DFT results

1. Zn2MoO7Te (P21, no. 4): DFT-r2SCAN (remark: without LO-TO splitting) highest-frequency Γ mode without LO–TO splitting 934 cm-1
2. SnAlMn (Pnma, no. 62), (001) biaxial strain, ε = -0.8%: DFT-PBEsol (remark: without LO-TO splitting) highest-frequency Γ mode without LO–TO splitting 372 cm-1
3. CrMn2Pb2O9 (P-1, no. 2): r2SCAN+U (remark: without LO-TO splitting) highest-frequency Γ mode without LO–TO splitting 953 cm-1
4. FeN4 (P-1, no. 2), (001) biaxial strain, ε = -1%: PET-OMat-S (machine-learned potential) (remark: without LO-TO splitting) highest-frequency Γ mode without LO–TO splitting 1133 cm-1
5. InVO2 (R-3m), +4.5% shear strain between [0001] and [1-100]: DFT-PBEsol (remark: without LO-TO splitting) highest-frequency Γ mode without LO–TO splitting 487 cm-1
6. H4NF (P-43m), +4.5% shear strain between [110] and [001]: DFT-r2SCAN (remark: without LO-TO splitting) highest-frequency Γ mode without LO–TO splitting 3218 cm-1; vs experiment: unstrained H4NF (P63mc): highest zone-centre phonon 2876 cm⁻¹ (powder, Raman spectroscopy)
7. Nb3MgO8 (Cm, no. 8): PBEsol+U (remark: without LO-TO splitting) highest-frequency Γ mode without LO–TO splitting 910 cm-1
8. TiBaO3 (R-3, no. 148): DFT-r2SCAN (remark: without LO-TO splitting) highest-frequency Γ mode without LO–TO splitting 692 cm-1; vs experiment: TiBaO3 (tetragonal perovskite, P4mm): highest zone-centre phonon 520 cm⁻¹ (powder, 300 K, Raman spectroscopy)
9. TiMn2O6 (P-31m, no. 162): r2SCAN+U (remark: without LO-TO splitting) highest-frequency Γ mode without LO–TO splitting 753 cm-1
10. NbScO4 (C2/m, no. 12), +2.4% biaxial (001) strain at constant perpendicular cell length: DFT-PBEsol (remark: without LO-TO splitting) highest-frequency Γ mode without LO–TO splitting 823 cm-1
11. Ni3Sn4 (C2/m): DFT-r2SCAN (remark: without LO-TO splitting) highest-frequency Γ mode without LO–TO splitting 242 cm-1
12. Ca3SiO4Cl2 (P21/c): DFT-r2SCAN (remark: without LO-TO splitting) highest-frequency Γ mode without LO–TO splitting 985 cm-1
13. AuKS2 (P4/mbm, no. 127): DFT-r2SCAN (remark: without LO-TO splitting) highest-frequency Γ mode without LO–TO splitting 331 cm-1
14. AuCsF6 (R-3m, no. 166), (0001) biaxial strain, ε = +0.5%: DFT-PBEsol (remark: without LO-TO splitting) highest-frequency Γ mode without LO–TO splitting 615 cm-1; vs experiment: unstrained AuCsF6 (R-3): highest zone-centre phonon 640 cm⁻¹ (powder, infrared absorption)
15. Ba3BP3O12 (Ibca): PBE0 (remark: without LO-TO splitting) highest-frequency Γ mode without LO–TO splitting 1187 cm-1
16. NiTlFrF6 (Imma, no. 74): r2SCAN+U (remark: has imaginary modes; without LO-TO splitting) highest-frequency Γ mode without LO–TO splitting 536 cm-1
17. AlGaMgSeS2Te (P1, no. 1), (001) biaxial strain, ε = -1.6%: DFT-r2SCAN (remark: without LO-TO splitting) highest-frequency Γ mode without LO–TO splitting 429 cm-1
18. Ga3InP3Sb (R3m, no. 160): GAM (remark: without LO-TO splitting) highest-frequency Γ mode without LO–TO splitting 349 cm-1
19. TaMnP (Pnma): DFT-r2SCAN (remark: without LO-TO splitting) highest-frequency Γ mode without LO–TO splitting 409 cm-1
20. Ni9Mg2La (R-3m, no. 166): DFT-r2SCAN (remark: without LO-TO splitting) highest-frequency Γ mode without LO–TO splitting 323 cm-1
21. 3R-NbS2 (R3m), -0.5% biaxial strain in the (0001) plane: optB88-vdW (remark: without LO-TO splitting) highest-frequency Γ mode without LO–TO splitting 377 cm-1; vs experiment: unstrained NbS2 (3-layer polytype, R3m): highest zone-centre phonon 450 cm⁻¹ (Raman spectroscopy)
22. BiIn2Au2Sb (P-4m2, no. 115): PET-OMat-S (machine-learned potential) (remark: without LO-TO splitting) highest-frequency Γ mode without LO–TO splitting 121 cm-1
23. Rb2Co(H2P2O7)2·2H2O (P-1, no. 2): r2SCAN+U (remark: without LO-TO splitting) highest-frequency Γ mode without LO–TO splitting 3445 cm-1
24. IrNbTaHf (F-43m, no. 216): DFT-HSE06 (remark: without LO-TO splitting) highest-frequency Γ mode without LO–TO splitting 207 cm-1